Calculated properties

## BaGa4O7 [Pmn21]
r2SCAN meta-GGA results
bandgap (r2SCAN, SOC not included): 3.49 eV

## La2InRhO6 [P21/c, no. 14]
r2SCAN meta-GGA results
bandgap (r2SCAN, SOC not included): 1.71 eV

## AsOF [P21, no. 4]
r2SCAN meta-GGA results
bandgap (r2SCAN, SOC not included): 4.55 eV

## RbRe3Br10 [C2/m]
r2SCAN meta-GGA results
bandgap (r2SCAN, SOC not included): 1.04 eV

## TlAgIn2Cl8 [R-3, no. 148]
r2SCAN meta-GGA results
bandgap (r2SCAN, SOC not included): 3.00 eV

## Sr3O2(SO4) [Cmc21, no. 36]
r2SCAN meta-GGA results
bandgap (r2SCAN, SOC not included): 3.00 eV

## Ba2YGaO5 [P21/c, no. 14]
r2SCAN meta-GGA results
bandgap (r2SCAN, SOC not included): 4.27 eV

## tin(IV) fluoride (SnF4) [I4/mmm, no. 139]
r2SCAN meta-GGA results
bandgap (r2SCAN, SOC not included): 4.22 eV

## alumina (Al2O3) [Cmc21, no. 36]
r2SCAN meta-GGA results
bandgap (r2SCAN, SOC not included): 4.97 eV
experiment: Al2O3 (R-3c): band gap = 8.8 eV

## As2P [P1]
r2SCAN meta-GGA results
bandgap (r2SCAN, SOC not included): 0.76 eV

## lanthanum scandate (LaScO3) [R-3c, no. 167]
r2SCAN meta-GGA results
bandgap (r2SCAN, SOC not included): 4.62 eV
experiment: LaScO3 (Pnma): band gap = 6.0 eV (onset of optical conductivity)

## Rb3GaBi2 [Ibam, no. 72]
r2SCAN meta-GGA results
bandgap (r2SCAN, SOC not included): 0.34 eV

## C12H9CdN3O4 [P-1, no. 2]
r2SCAN meta-GGA results
bandgap (r2SCAN, SOC not included): 3.41 eV

## Sr2Ca2Bi2S [I4/mmm, no. 139]
r2SCAN meta-GGA results
bandgap (r2SCAN, SOC not included): 1.10 eV

## AgP10 [P-1, no. 2]
r2SCAN meta-GGA results
bandgap (r2SCAN, SOC not included): 1.19 eV

## PbMgBr4 [P2/m, no. 10]
r2SCAN meta-GGA results
bandgap (r2SCAN, SOC not included): 3.33 eV

## In2SnMoO8 [Cmmm]
r2SCAN meta-GGA results
bandgap (r2SCAN, SOC not included): 1.27 eV

## Ba3Be2O5 [P21/c, no. 14]
r2SCAN meta-GGA results
bandgap (r2SCAN, SOC not included): 4.13 eV

## barium hydroxybromide (Ba(OH)Br) [P63mc, no. 186]
r2SCAN meta-GGA results
bandgap (r2SCAN, SOC not included): 5.15 eV

## Na2LiOCl [P4/mmm, no. 123]
r2SCAN meta-GGA results
bandgap (r2SCAN, SOC not included): 3.69 eV

## LiScOS [P21/c, no. 14]
r2SCAN meta-GGA results
bandgap (r2SCAN, SOC not included): 3.08 eV

## C12H14Cl2N2 [Pnnm, no. 58]
r2SCAN meta-GGA results
bandgap (r2SCAN, SOC not included): 2.09 eV

## K3AgMo2O8 [P-3m1, no. 164]
r2SCAN meta-GGA results
bandgap (r2SCAN, SOC not included): 3.57 eV

## Bi3Ga5O12 [Ia-3d]
r2SCAN meta-GGA results
bandgap (r2SCAN, SOC not included): 3.65 eV